Simulation summary

beta-gallium(II) sulfide (0001), top layer S, then Ga by r²SCAN+rVV10 => surface energy γ 0.13 J/m2
Na4WO2N2 (space group P-1) by r2SCAN => energy above the ground-state hull 0.0 meV per atom, cohesion energy 4.36 eV per atom, mass per unit volume 4.13 g/cm³, ΔHf (incl. SOC) -1.299 eV per atom
cotunnite-type manganese(II) fluoride (001), thickness t = 6.9 Å by PBEsol+DMFT (remark: not the ground state) => maximum PM-phase persistent d-shell moment 4.923 Bohr magnetons, maximum equal-time d-shell moment 4.930 Bohr magnetons
NaTl₂Cr₃F₁₂ (space group C2/m, No. 12) by r²SCAN+U shifted to the HSE06 gap => photon energy at which the direct absorption coefficient reaches 1 μm⁻¹ 5.53 eV, computed optical absorption onset relative to Eg 0.66 eV, photon energy at which the direct absorption coefficient reaches 10 μm⁻¹ 6.66 eV, direct absorption coefficient at 589 nm 0.00 per μm, limiting efficiency of a 0.5-micrometre-thick solar cell based on the direct absorption spectrum 0.0 %
Sc₂GeS₃ (space group P-3m1, No. 164) by r2SCAN => mass per unit volume 3.85 g/cm³, energy relative to the most stable decomposition products 437 meV per atom, cohesion energy 4.85 eV per atom, Fermi-level density of states 0.32 per eV per atom
Y₅Rh₂Au₂ (space group Cmce, No. 64) by r2SCAN => Vzz at the Rh nucleus -6.43 ×10²¹ V/m², asymmetry parameter of the electric field gradient at Rh 0.57
D022 vanadium trialuminide, Mn-on-Al substitution (Mn_{Al}) (site 2 of 2), substitution level 1/27 by LDA (remark: doubtful: it includes the strain energy of another functional's geometry) => substitution energy E_sub 1.23 eV
Y2Cl2I3Br (space group P1) by rVV10 => lowest Γ-point phonon frequency excluding acoustic modes (imaginary reported as negative) 36.74 cm⁻¹
Hf₄BO₃ (space group Pm-3m, No. 221) by HSE06 (remark: doubtful: it includes the strain energy of another functional's geometry) => formation enthalpy -1.93 eV per atom
C-type yttrium oxide, pair made of an Y monovacancy and a Ge-on-Y substitution (V_{Y}–Ge_{Y}) by HSE06 (remark: the host may rearrange around Ge_Y–v_Y(0)) => metastable (0/−1) defect level above the top of the valence band 1.87 eV, metastable (0/−1) defect level below the bottom of the conduction band 3.79 eV
silver indium telluride (space group R3m, No. 160) by HSE06 => computed energy gap 0.00 eV; vs measured: AgInTe2 (I-42d): band gap 0.96 eV
CsCl-type lanthanum antimonide (space group Pm-3m, No. 221) by MACE-MPA-0 (machine-learned potential) => volume per atom 31.4 Å³ per atom; vs measured: LaSb (Fm-3m): volume 34.17 Å³/atom (diffraction)